Benchmark for zinc-blende AlP (F-43m)

Heat capacity at 300 K. Experiment gives 42.2 J/(mol K) (heat capacity, zincblende), 42.04 J/(mol K) (heat capacity, 298.15 K), 42.14 J/(mol K) (heat capacity, 300 K, handbook value) and 42 J/(mol K) (heat capacity, zincblende, 298.15 K). Calculations give 41.4 J/(K mol AlP) with PBEsol, quasi-harmonic to first order, at constant pressure, 41.46 J/(K mol AlP) with PET-OMAD-S (machine-learned potential), 41.14 J/(K mol AlP) with LDA, 41.54 J/(K mol AlP) with PBE, 41 J/(K mol AlP) with r²SCAN, quasi-harmonic to first order, at constant pressure, with the electrons' part, if any, 41 J/(K mol AlP) with r2SCAN and 41.32 J/(K mol AlP) with PBEsol.

Electron mobility at 300 K. Measurements give 80 cm²/(V s) (zincblende, 300 K, high purity). Calculations give 523 cm²/(V s) with PBEsol on HSE06 bands+SOC.

Lattice constant a. Experiment gives 5.451 Å (sphalerite, 298 K), 5.43 Å (zincblende (B3)) and 5.45 Å (300 K). Calculations give 5.476 Å with PBE0, 5.544 Å with RPBE, 5.469 Å with SCAN, 5.535 Å with revPBE, 5.437 Å with LDA, 5.47 Å with r²SCAN+rVV10, 5.47 Å with PBEsol, 5.506 Å with PBE, 5.476 Å with HSE06, 5.479 Å with AM05, 5.518 Å with B3LYP, 5.463 Å with r²SCAN+D4, 5.479 Å with r2SCAN and 5.568 Å with vdW-DF2.